First-principles data

We ran PET-OMat-S+D3(BJ) (machine-learned potential) on a nanosheet of HfSe2 (untwisted bilayer, Se over a subsurface Se site of the other layer) and found that its binding energy of the two layers is 0.397 J/m². As measured, CdF2 (Fm-3m) has a density of 6.33 g/cm³ (298 K) and a cohesive energy of 229.8 kcal/mol. When CdF2 in P-3m1 is calculated with r2SCAN+rVV10, the density is 5.99 g/cm³, the energy above competing phases is 140 meV/atom and the cohesive energy is 3.42 eV/atom. When As2BMn3Ru3 in P-62m is calculated with r2SCAN, the density is 8.76 g/cm³, the energy above competing phases is -30 meV/atom, the cohesive energy is 4.89 eV/atom and the states at Fermi level is 0.43 per eV per atom. In experiments on unstrained Mg2Si (antifluorite, Fm-3m), the band gap is 0.77 eV (0 K, indirect). When antifluorite Mg2Si (biaxially strained by +1% in the (110) plane) is calculated with LDA (remark: doubtful: the gap is so narrow that the bands may be crossed or inverted), the theoretical band gap is 0.07 eV. When H4Si in C2/c is calculated with r2SCAN+D3, the formation energy is 0.00 eV/atom. When LiMnFeO4 in Imma is calculated with r2SCAN+rVV10, the volume is 9.5 Å³/atom. We ran r2SCAN+rVV10 on BiIPo in P-3m1 and found that its net magnetic moment is 0.00 μB/atom. We ran PBEsol on O4TaTi in Pnc2 and found that its net magnetic moment is 0.16 μB/atom. When AlB2-type B2Sc in P6/mmm (+3% [11-20]/[0001] shear strain) is calculated with PBE, the density of states within about 0.2 eV of the Fermi level is 0.304 states/eV per atom and the mean Fermi velocity is 6.019 10⁵ m/s. We ran r2SCAN+rVV10 on CsAlGeSe4 in I-4 and found that its formation energy is -0.94 eV/atom. When MgSnI4 in P2/c is calculated with HSE06, the theoretical least direct gap is 3.08 eV. We ran r2SCAN on MgTiRh2 in Fm-3m and found that its formation energy is -0.83 eV/atom. When LiNaSe4Tl2 in I-4 is calculated with r2SCAN+rVV10, the volume is 29.2 Å³/atom. When AuF6K in R-3m is calculated with r2SCAN, the theoretical band gap is 2.71 eV. We ran r2SCAN+U+rVV10 on Cl6Cs2V in I4/mmm and found that its formation energy is -1.83 eV/atom. When Ca3LiN in Pm-3m is calculated with r2SCAN+rVV10, the formation energy is -0.49 eV/atom. Experiment gives unstrained BN (F-43m) a volume of 5.91 Å³/atom (diffraction). When c-BN (biaxially strained by +2% in the (111) plane) is calculated with non-SCC DFTB (tight binding), the volume is 6.6 Å³/atom. We ran r2SCAN on Be2Fe7 in R-3 and found that its volume is 10.8 Å³/atom. When the (11-22) surface of Ta5Ga3 in P63/mcm is calculated with r2SCAN, the work function is 4.37 eV. We ran r2SCAN on CaP2Se6Sn in R3 (remark: without LO-TO splitting) and found that its highest zone-center phonon frequency is 478 cm-1. When BrF3K4 in Pm-3m is calculated with LDA, the formation energy is -2.51 eV/atom. We ran r2SCAN on a (112)-oriented Er5Pt3 surface in I4/mcm and found that its work function is 3.28 eV. When AlBV in Cmcm is calculated with PBEsol (remark: without LO-TO splitting), the highest zone-center phonon frequency is 862 cm-1. As measured, TaVO5 (Pnma) has a volume of 16.19 Å³/atom (diffraction). When TaVO5 in Pnma is calculated with r2SCAN, the volume is 16.4 Å³/atom. Experimentally, MnO3Si (P-1) has a volume of 11.60 Å³/atom (diffraction). We ran r2SCAN on MnO3Si in Cc and found that its volume is 13.9 Å³/atom. When beta-BiI in C2/m is calculated with r2SCAN+rVV10, the density is 6.95 g/cm³, the energy above competing phases is 13 meV/atom and the cohesive energy is 2.33 eV/atom. We ran r2SCAN+U on AlMo3O6 in R-3 and found that its largest atomic moment is 1.72 μB and its magnetisation is 0.00 T. We ran PBEsol+DMFT at 600 K, paramagnetic on CrHO4Si in Pm (double counting: following, kelvin: 600) and found that its paramagnet's gap by DMFT is 2.8 eV, its paramagnet's largest lasting local moment along one axis by DMFT is 2.9 μB and its largest instantaneous local moment along one axis by DMFT is 3.07 μB. In the lab, Cr (Im-3m) shows a bulk modulus of 160.2 GPa. We ran LDA on alpha-Cr and found that its bulk modulus is 300 GPa. When TlB3O5 in P212121 is calculated with r2SCAN+rVV10, the formation energy is -2.36 eV/atom. When CaY2Co2 in P-6m2 is calculated with r2SCAN, the formation energy is -0.09 eV/atom. We ran r2SCAN on AcOsSi3 in I4mm and found that its volume is 19.2 Å³/atom.